According to derived from HSE06, and from the study of self-trapping (r²SCAN, with the carrier's self-interaction removed), with any spin-orbit correction, Al$_{8}$F$_{48}$InNa$_{6}$Rb$_{17}$ in No. 225 has a calculated bandgap with any SOC correction, minus the depth of the hole polaron level of 1.65 eV.
At the r²SCAN level, the (001) surface of NiRhP in P4/nmm (ending in Rh over P) shows a surface relaxation Δz of the outer Rh atoms (relative to the slab center, outward positive) of -0.14 angstrom.
At the HSE06 level, AlN (aluminum nitride) in No. 160 (at p = 2.5 GPa) shows a calculated direct band gap of 5.707 eV. Measurements on AlN (F-43m) find a smallest direct gap of 5.93 eV (film, spectroscopic ellipsometry).
According to r²SCAN+U, K1 Mn1 O8 Sn3 in #8 has an energy above the ground-state hull of 27 meV per atom, a mass density of 5.61 g/cm^3 and a formation energy per atom including spin-orbit coupling of -1.951 eV per atom.
According to AM05, BaCuP in No. 187 has a min. optical phonon freq. at Γ (imag. as negative) of 116.1 cm⁻¹.
According to r²SCAN+rVV10, Ba3Si2As4 in C2/c has a ⟨q$_{Bader}$⟩(Ba) of 1.35 e, a ⟨q$_{Bader}$⟩(Si) of 0.85 e and a ⟨q$_{Bader}$⟩(As) of -1.44 e.
At the HSE06 + SOC level, n-type carriers in C$_{8}$H$_{6}$CdCl$_{2}$N$_{4}$ in No. 63 shows a S (300 K, doping 1e+18 cm⁻³) of -689 uV/K, a S (300 K, doping 1e+19 cm⁻³) of -491 uV/K, a S (300 K, doping 1e+20 cm⁻³) of -293 uV/K and a S (300 K, doping 1e+21 cm⁻³) of -95 uV/K.
According to r²SCAN+U, Cr2Ti4O11 in P-1 has a m$_{e}$* at 5° from the (010) plane normal of 0.91 m_e and an electron effective mass at 4° from the a axis of 3.3 m_e.
According to HSE06, a neutral Cr self-interstitial (Cr$_\text{i}$) in CrF$_{6}$Mg in No. 149 (24-atom supercell, referenced to the pure elements) (remark: doubtful: it includes the strain energy of another functional's geometry) has a defect formation energy of -7.97 eV.
According to r²SCAN, β-Zn3(PO4)2 in P21/c has a NN P–O separation of 1.53 angstrom and a NN Zn–O separation of 1.88 angstrom.
At the r²SCAN level, GeP$_{7}$ in No. 14 shows a C$_{44}$ of 15.2 GPa, a C$_{55}$ of 16.3 GPa, a C$_{66}$ of 13.3 GPa, a C$_{15}$ of -1.1 GPa, a C$_{25}$ of -0.6 GPa and a C$_{35}$ of -1.9 GPa.
At the r²SCAN level, AuPt$_{2}$Te$_{3}$ in No. 164 shows an electric field gradient V$_{zz}$ at Te of 17.0 ×10²¹ V/m² and an EFG asymmetry (Te) of 0.77.
At the r²SCAN level, neutral antisite Sc on the Sn sublattice (Sc$_\text{Sn}$) in ScSnY in No. 129 (24-atom supercell, referenced to the pure elements) shows a defect formation energy of 3.58 eV.
At the r²SCAN level, AgHg3SbO6 in R-3c shows a frequency ω of the strongest infrared-active mode of 471 cm⁻¹, an IR intensity of the most intense mode of 1642 km/mol, a total infrared intensity of 5377 km/mol and a max. polar LO freq. of 661 cm⁻¹.
According to r²SCAN+U, SrLa2Co3O9 in P-1 has a volume per atom of 11.3 Å^3/atom.
According to r²SCAN + SOC, CoIrNi$_{2}$ in No. 8 has a magnetocrystalline anisotropy constant of 6.47 MJ/m³, a magnetic anisotropy energy (MAE) of 0.63 meV per magnetic atom, a μ₀H_K of 17 T, a magnetic hardness parameter of 2.94, a theoretical (BH)_max of 187 kJ/m³ and a spin-only saturation magnetization μ₀M_s of 0.97 T.
At the r²SCAN+rVV10 level, CuS (0001) on a ZrSe$_{2}$ (0001) substrate, coincidence cell 2 shows a shortest nearest-neighbor distance across the interface of 2.49 angstrom.
According to r²SCAN with HSE06 band edges, RbAlSiO4 in Pna21 (remark: only lower bounds) has a p-type Fermi-level pinning energy relative to the valence band maximum of 1.31 eV and an n-type doping limit below the CBM of -0.01 eV.
According to r²SCAN+rVV10, CuB2C8N8 in C2/m has a CBM effective mass of 17.00 m_e.
At the r²SCAN+rVV10 level, titanium bismuth oxide glass (Ti$_{0.85}$Bi$_{0.15}$O$_{1.925}$) (remark: a learned potential made the glass) shows a harmonic c$_{V}$ at 100 K of 0.204 J/g·K, a harmonic c$_{V}$ at 150 K of 0.320 J/g·K, a harmonic c$_{V}$ at 200 K of 0.411 J/g·K, a harmonic c$_{V}$ at 250 K of 0.480 J/g·K, a harmonic c$_{V}$ at 300 K of 0.530 J/g·K and a harmonic c$_{V}$ at 400 K of 0.595 J/g·K.
At the BLYP level, zinc-blende mercury telluride shows an aggregate shear modulus of 11.7 GPa, an effective isotropic Young modulus Y of 30.6 GPa, an orientation-averaged Poisson's ratio of 0.306, a C11 of 35.3 GPa, a C12 of 21.8 GPa and a C13 of 21.8 GPa. In the lab, HgTe (F-43m) shows a shear modulus of 14.6 GPa (290 K, Hill average from single-crystal stiffnesses), a Young's modulus of 39.4 GPa (290 K, Hill average from single-crystal stiffnesses), a Poisson's ratio of 0.344 (isotropic average of measured elastic constants), a C11 of 53.86 GPa (single crystal, 290 K, ultrasonic) and a C12 of 38.1 GPa (zincblende, 290 K).
According to r²SCAN+U, CuF$_{5}$Rb$_{3}$ in No. 127 has a NN Cu–F separation of 1.87 angstrom and a NN Rb–F separation of 2.71 angstrom.
According to r²SCAN+rVV10, Bi$_{3}$Sb$_{4}$Sn in No. 38 has a Sn 5s orbital occupancy per atom of 1.6, a centroid of the occupied Sn 5s PDOS (E$_{F}$ = 0) of -6.84 eV, a Sn 5p orbital occupancy per atom of 2.4, a centroid of the occupied Sn 5p PDOS (E$_{F}$ = 0) of -3.16 eV, a Bi 6s orbital occupancy per atom of 1.9 and a centroid of the occupied Bi 6s PDOS (E$_{F}$ = 0) of -10.92 eV.
At the r²SCAN level, Cu$_{2}$P$_{4}$Sr$_{3}$ in No. 12 shows a ⟨q$_{Bader}$⟩(Sr) of 1.43 e, a ⟨q$_{Bader}$⟩(Cu) of -0.03 e and a ⟨q$_{Bader}$⟩(P) of -1.06 e.